| compound | space group | case | theory | theoretical band-gap energy [eV] | experiment |
|---|---|---|---|---|---|
| Ag2Ta4O11 | R-3c | - | HSE06 | 4.13 | band gap 3.9 eV (powder) |
| ordered AlP₀.₅As₀.₂₅Sb₀.₂₅ | R3m, #160 | - | LDA | 0.16 | - |
| SrWPO2 | P4/mmm | at 4 GPa | r²SCAN | 0.00 | - |
| Al₃Co₄Si | R3, #146 | - | HSE06 | 0.00 | - |
| CaMg2Sb2 | P-3m1 | - | r²SCAN | 1.19 | - |
| Ir₂YB₂C | I4/mmm, #139 | - | AM05+SOC | 0.00 | - |
| Ru₂TaSc | Fm3̄m, #225 | - | r²SCAN | 0.00 | - |
| SrN₆ | Fddd, #70 | - | DD-RSH-CAM with spin-orbit coupling | 6.96 | - |
| scheelite-type VLuO₄ | I4₁/a, #88 | - | HSE06 | 4.18 | VLuO4 (I41/amd): band gap 3.87 eV (luminescence excitation spectra) |
| PdNa₂Se₂ | Cmc2₁, #36 | - | HSE06 | 1.55 | - |
| MnZn₂₃Cd₈Te₃₂ | P4̄2m, #111 | - | HSE06 | 2.04 | - |
| ordered Hg₀.₅Zn₀.₅GeAs₂ | I4̄, #82 | - | HSE06 | 0.46 | - |
| KS | Immm, #71 | - | M06-SX | 2.70 | - |
| ordered Ta₀.₂₅Nb₀.₇₅C | I4/mmm, #139 | - | HSE06 | 0.00 | - |
| CrZrO4 | P2/c | - | HSE06 | 2.31 | - |
| Ru₂LaSi | Cmcm, #63 | - | OFR2 | 0.00 | - |
| Y₃CeNa₄Se₈ | R3̄m, #166 | - | HSE06 | 2.73 | - |
| Sc₂PN | P4/mmm, #123 | - | HSE12 | 0.00 | - |
| Co₄Ti₄Si₇ | I4/mmm, #139 | - | HSE06 | 0.00 | - |
| TiMoCo3Al3 | P-4m2 | - | PBEsol+DMFT | 0.00 | - |
| Tl₂Pd₅Ge | Pbam, #55 | - | r²SCAN | 0.00 | - |
| Pb₃Mg₂S₃Se₂ | R3̄m, #166 | +2% (101̄0) biaxial strain | r2SCAN+rVV10+SOC | 0.40 | - |
| Sn₂Al₃CoLa₃(101̄0) | P6̄2m, #189 | 12.8 Å slab | HSE12s | 0.00 | - |
| HgK₂Br₂F₂ | I4/mmm, #139 | - | HSE06 | 3.28 | - |